{"compound": "trigonal SnMnF6", "space_group": "P312", "method": "r²SCAN+U shifted to the HSE06 gap", "refractive index in the long-wavelength limit": 1.49, "electronic dielectric constant": 2.21, "refractive index at 589 nm": 1.50, "long-wavelength Δn": 0.014, "Δn at 589 nm": 0.016, "Abbe number (ν_d)": 55}
{"compound": "magnesium metasilicate orthopyroxene", "system": "V(Si)^0, site 8c at 0.05 0.73 0.66, Si-rich", "method": "r²SCAN", "change in total magnetic moment [Bohr magnetons]": 0.0}
{"compound": "trigonal dilithium hexafluorozirconate", "space_group": "P-31m", "method": "SevenNet-0 (machine-learned potential)", "mean atomic volume [Å³ per atom]": 11.7, "experiment": "volume = 11.09 Å³/atom (diffraction)"}
{"compound": "triclinic Ag17Cu23", "space_group": "P1", "method": "r²SCAN", "incompressibility [GPa]": 127}